Simulation summary

compound & space group & theory & remark & bulk over shear modulus & longitudinal sound speed [km/s] & transverse sound speed [km/s] & mean sound speed [km/s] & Debye temperature [K] & minimum lattice thermal conductivity [W/(m K)] & experiment \\
\hline
CrNiPd$_2$ & P4/mmm, tetragonal & r2SCAN & metallic, and in good metals electrons carry most of the heat & 2.30 & 5.14 & 2.69 & 3.01 & 375 & 1.0 & - \\
FeGa$_2$Se$_3$S & P1, triclinic & r2SCAN & - & 1.75 & 4.03 & 2.30 & 2.55 & 265 & 0.58 & - \\
B1 potassium fluoride & - & r2SCAN & - & 1.95 & 4.82 & 2.66 & 2.96 & 332 & 0.80 & longitudinal speed of sound = 4.641 km/s (298 K), transverse speed of sound = 2.55 km/s (rock salt, polycrystal), Debye temperature = 336 K (cubic) \\
InPS$_4$ & I-4, tetragonal & r2SCAN & - & 1.68 & 3.61 & 2.08 & 2.31 & 235 & 0.51 & - \\
CaCu$_4$Si$_3$ & P4/mmm, tetragonal & r2SCAN & metallic, and in good metals electrons carry most of the heat & 2.15 & 5.88 & 3.15 & 3.52 & 424 & 1.1 & - \\
La2Mg3Ni2Ga & Cm & r2SCAN & metallic, and in good metals electrons carry most of the heat & 2.03 & 4.33 & 2.36 & 2.63 & 284 & 0.66 & - \\
ZrRuIrZn & Pmmm & r2SCAN & metallic, and in good metals electrons carry most of the heat & 2.76 & 5.02 & 2.48 & 2.78 & 334 & 0.90 & - \\
MoPt$_6$Ga & P4/mmm, tetragonal & r2SCAN & metallic, and in good metals electrons carry most of the heat & 2.98 & 4.48 & 2.15 & 2.42 & 291 & 0.80 & - \\
NiNTe & P21/c & r2SCAN+rVV10 & metallic, and in good metals electrons carry most of the heat & 1.49 & 2.45 & 1.46 & 1.62 & 172 & 0.38 & - \\
Y$_3$Sc$_2$S$_7$ & Cm, monoclinic & r2SCAN & metallic, and in good metals electrons carry most of the heat & 1.87 & 6.24 & 3.49 & 3.88 & 417 & 0.96 & - \\
Sr$_4$InGa$_3$ & Pmm2, orthorhombic & r2SCAN & metallic, and in good metals electrons carry most of the heat & 1.75 & 3.56 & 2.03 & 2.26 & 210 & 0.42 & - \\
TlPt$_3$O$_4$ & Fm-3m, cubic & r2SCAN & - & 3.76 & 4.41 & 1.96 & 2.21 & 271 & 0.79 & - \\